Within SOGGA, a (010)-oriented surface of Ga1 In1 Se3 (Cc, monoclinic) (11.9 Å slab) (remark: doubtful: it includes the strain energy of another functional's geometry) is found to have a surface energy of 0.28 J/m2.
K$_{3}$B$_{3}$O$_{4}$(OH)$_{4}$·2H$_{2}$O (Cmc2$_{1}$, orthorhombic) was studied in r²SCAN (remark: signs depend on the cell's orientation), where its electrons' part of the Pockels coefficient (r33) equals -0.50 pm/V, its electrons' part of the Pockels coefficient (r42) equals 0.30 pm/V, its electrons' part of the Pockels coefficient (r23) equals 0.29 pm/V, its electrons' part of the Pockels coefficient (r13) equals 0.04 pm/V and its electrons' part of the Pockels coefficient (r51) equals 0.04 pm/V.
The (20-1) surface of Sc3Pt7Si4 (C2/m) was studied in r²SCAN, where its surface energy equals 1.52 J/m2.
Within optB88-vdW, Al1 Se1 Si1 (R-3m, rhombohedral) is found to have a formation energy of -0.56 eV/atom.
A native O interstitial (O$_{\mathrm{i}}$) in Wadsley–Roth Nb$_{9}$O$_{21}$(PO$_{4}$) (I-4, tetragonal) was studied in DD-RSH-CAM (remark: By its imaginary polar vibration the perfect crystal would distort at 0 K, and these numbers are for the undistorted form), where its transition level above valence band (+2/+1) equals 0.98 eV, its transition level below conduction band (+2/+1) equals 3.80 eV, its transition level above valence band (+1/0) equals 2.47 eV, its transition level below conduction band (+1/0) equals 2.32 eV, its transition level above valence band (0/-2) equals 3.28 eV and its transition level below conduction band (0/-2) equals 1.51 eV.
Pd3Sn2Ge (P21/m) was studied in r²SCAN, where its electrons per atom (filled shells, Ge 4s) equals 1.5, its band centre from the Fermi level (filled shells, Ge 4s) equals -8.67 eV, its electrons per atom (filled shells, Ge 4p) equals 2.6 and its band centre from the Fermi level (filled shells, Ge 4p) equals -3.73 eV.
molybdenum pentafluoride (C2/m, monoclinic) was studied in r2SCAN+D4, where its volume equals 13.9 Å³/atom. In experiments on MoF5 (C2/m), the volume is 14.65 Å³/atom (diffraction).
The 121Sb nuclear gamma resonance (NGR) spectrum of Cl2 F6 O2 Sb1 (P-1, triclinic) was studied in r2SCAN+rVV10, where its mean isomer shift against InSb equals 9.93 mm/s.